BEEF-vdW gives chalcopyrite CuGaSe2 (I-42d) an isotropic modulus of rigidity of 26.6 GPa, an effective isotropic Young modulus Y of 68.6 GPa, a Poisson's ratio of a randomly oriented polycrystal of 0.289, a C11 of 76.6 GPa, a C12 of 43.0 GPa and a C13 of 43.4 GPa.
DFT-r2SCAN predicts that CoPt3 (Pm-3m) has an isotropic modulus of rigidity of 96.4 GPa, an effective isotropic Young modulus Y of 255 GPa, a Poisson's ratio of a randomly oriented polycrystal of 0.325, a C11 of 339 GPa, a C12 of 196 GPa and a C13 of 196 GPa. Experimentally, CoPt3 (Pm-3m) has a C11 of 297 GPa (L12 ordered (Cu3Au type), single crystal, 300 K, inelastic neutron scattering).
DFT-r2SCAN gives alpha-BiB3O6 (C2) an isotropic modulus of rigidity of 31.8 GPa, an effective isotropic Young modulus Y of 79.1 GPa, a Poisson's ratio of a randomly oriented polycrystal of 0.245, a C11 of 215 GPa, a C12 of 67.3 GPa and a C13 of 66.3 GPa.
AM05 gives cubic AlP an isotropic modulus of rigidity of 46.4 GPa, an effective isotropic Young modulus Y of 118 GPa, a Poisson's ratio of a randomly oriented polycrystal of 0.269, a C11 of 127 GPa, a C12 of 64.1 GPa and a C13 of 64.1 GPa.
PBE0 predicts that HoVO4 (I41/amd) has an isotropic modulus of rigidity of 56.2 GPa, an effective isotropic Young modulus Y of 149 GPa, a Poisson's ratio of a randomly oriented polycrystal of 0.327, a C11 of 258 GPa, a C12 of 49.4 GPa and a C13 of 91.0 GPa. In experiments on it, the C11 is 246.4 GPa.
DFT-r2SCAN gives monoclinic ZrO2 (P21/c) an isotropic modulus of rigidity of 91.4 GPa, an effective isotropic Young modulus Y of 236 GPa, a C11 of 319 GPa, a C12 of 176 GPa, a C13 of 87.7 GPa and a C33 of 249 GPa. As measured, it has a shear modulus of 96 GPa (monoclinic, polycrystal, 298 K) and a Young's modulus of 241 GPa (monoclinic).
DFT-r2SCAN predicts that C15 CaAl2 (Fd-3m) has an isotropic modulus of rigidity of 45.4 GPa, an effective isotropic Young modulus Y of 109 GPa, a Poisson's ratio of a randomly oriented polycrystal of 0.201, a C11 of 123 GPa, a C12 of 29.7 GPa and a C13 of 29.7 GPa. When it is measured, the Young's modulus is 85.5 GPa (nanoindentation) and the C11 is 97 GPa.
vdW-DF-cx gives NbSe3 (P2_1/m) an isotropic modulus of rigidity of 27.6 GPa, an effective isotropic Young modulus Y of 69.6 GPa, a Poisson's ratio of a randomly oriented polycrystal of 0.258, a C11 of 59.5 GPa, a C12 of 20.3 GPa and a C13 of 30.0 GPa. Measurements on it find a Young's modulus of 250 GPa (298 K, along chain axis, vibrating reed).
r2SCAN+D3 gives scheelite-type LiLuF4 an isotropic modulus of rigidity of 35.4 GPa, an effective isotropic Young modulus Y of 94.5 GPa, a Poisson's ratio of a randomly oriented polycrystal of 0.336, a C11 of 141 GPa, a C12 of 61.6 GPa and a C13 of 70.1 GPa.
vdW-DF3-opt2 gives rock-salt SnTe (Fm-3m) an isotropic modulus of rigidity of 29.1 GPa, an effective isotropic Young modulus Y of 71.4 GPa, a Poisson's ratio of a randomly oriented polycrystal of 0.227, a C11 of 128 GPa, a C12 of 1.5 GPa and a C13 of 1.5 GPa. In experiments on it, the shear modulus is 20.8 GPa (isotropic average of measured elastic constants), the Young's modulus is 51.2 GPa (ultrasonic pulse echo), the Poisson's ratio is 0.267 (isotropic average of measured elastic constants), the C11 is 109.3 GPa (cubic, 293 K) and the C12 is 7.5 GPa (298 K).
revPBE+D3 predicts that O'3-NaNiO2 (C2/m) has an isotropic modulus of rigidity of 71.1 GPa, an effective isotropic Young modulus Y of 178 GPa, a Poisson's ratio of a randomly oriented polycrystal of 0.250, a C11 of 182 GPa, a C12 of 83.5 GPa and a C13 of 59.8 GPa.
PBE0 predicts that Zr2SnC MAX phase (P63/mmc) has an isotropic modulus of rigidity of 86.6 GPa, an effective isotropic Young modulus Y of 214 GPa, a Poisson's ratio of a randomly oriented polycrystal of 0.238, a C11 of 235 GPa, a C12 of 69.8 GPa and a C13 of 95.2 GPa. In the lab, it shows a Young's modulus of 178 GPa (211 MAX phase).
DFT (LDA) predicts that A15 Nb3Sn (Pm-3n) has an isotropic modulus of rigidity of 39.0 GPa, an effective isotropic Young modulus Y of 110 GPa, a Poisson's ratio of a randomly oriented polycrystal of 0.402, a C11 of 244 GPa, a C12 of 159 GPa and a C13 of 159 GPa. As measured, Nb3Sn (Pm-3n) has a Young's modulus of 130 GPa (A15, polycrystal, 300 K, reacted layer, about 1-2 at.% Cu, slightly Sn-poor, vibrating reed), a C11 of 253.8 GPa (single crystal, 300 K, ultrasonic velocity) and a C12 of 112.4 GPa (single crystal, 300 K, ultrasonic velocity).
revPBE gives dwornikite (NiSO4·H2O) an isotropic modulus of rigidity of 30.6 GPa, an effective isotropic Young modulus Y of 76.8 GPa, a Poisson's ratio of a randomly oriented polycrystal of 0.257, a C11 of 123 GPa, a C12 of 53.5 GPa and a C13 of 27.2 GPa.
rVV10 gives Cr2O3 (R-3c) an isotropic modulus of rigidity of 98.7 GPa, an effective isotropic Young modulus Y of 256 GPa, a Poisson's ratio of a randomly oriented polycrystal of 0.297, a C11 of 314 GPa, a C12 of 135 GPa and a C13 of 171 GPa. As measured, it has a shear modulus of 129 GPa, a Young's modulus of 283 GPa (bulk oxide), a Poisson's ratio of 0.276 (α-Al2O3 type (trigonal), single crystal, 293 K, Hill average, ultrasonic pulse), a C11 of 374 GPa (eskolaite, 298 K), a C12 of 148 GPa (single crystal) and a C13 of 175 GPa (single crystal).
revTPSS gives Mg10Si3O14(OH)4 (Pnn2) an isotropic modulus of rigidity of 93.2 GPa, an effective isotropic Young modulus Y of 230 GPa, a Poisson's ratio of a randomly oriented polycrystal of 0.235, a C11 of 265 GPa, a C12 of 68.2 GPa and a C13 of 91.2 GPa. In experiments on Mg10Si3O14(OH)4 (superhydrous B, Pnnm), the shear modulus is 96.99 GPa (Hill average of single-crystal elastic constants) and the Poisson's ratio is 0.24 (Hill average of single-crystal elastic constants).
DFT (LDA) gives LaNiO2 (P4/mmm) an isotropic modulus of rigidity of 81.9 GPa, an effective isotropic Young modulus Y of 214 GPa, a Poisson's ratio of a randomly oriented polycrystal of 0.305, a C11 of 356 GPa, a C12 of 142 GPa and a C13 of 100 GPa.
r2SCAN+rVV10 gives tiemannite (HgSe) an isotropic modulus of rigidity of 12.6 GPa, an effective isotropic Young modulus Y of 34.9 GPa, a Poisson's ratio of a randomly oriented polycrystal of 0.391, a C11 of 61.8 GPa, a C12 of 49.2 GPa and a C13 of 49.2 GPa. Experimentally, HgSe (F-43m) has a shear modulus of 14.8 GPa (isotropic average of measured elastic constants), a Poisson's ratio of 0.361 (isotropic average of measured elastic constants), a C11 of 62.2 GPa (zinc blende, 292 K, ultrasound) and a C12 of 44 GPa (cubic).
revPBE+D3 gives NdScO3 (Pnma) an isotropic modulus of rigidity of 83.5 GPa, an effective isotropic Young modulus Y of 214 GPa, a Poisson's ratio of a randomly oriented polycrystal of 0.281, a C11 of 273 GPa, a C12 of 107 GPa and a C13 of 123 GPa.
optB86b-vdW predicts that NaCl-type YSb has an isotropic modulus of rigidity of 38.9 GPa, an effective isotropic Young modulus Y of 94.0 GPa and a C11 of 151 GPa.
vdW-DF2 gives MAX-phase Cr2AlC an isotropic modulus of rigidity of 113 GPa, an effective isotropic Young modulus Y of 271 GPa, a Poisson's ratio of a randomly oriented polycrystal of 0.201, a C11 of 293 GPa, a C12 of 60.0 GPa and a C13 of 86.8 GPa. When it is measured, the shear modulus is 105 GPa (polycrystal, ultrasonic speeds of sound), the Young's modulus is 245 GPa (polycrystal, ultrasonic speeds of sound) and the Poisson's ratio is 0.2.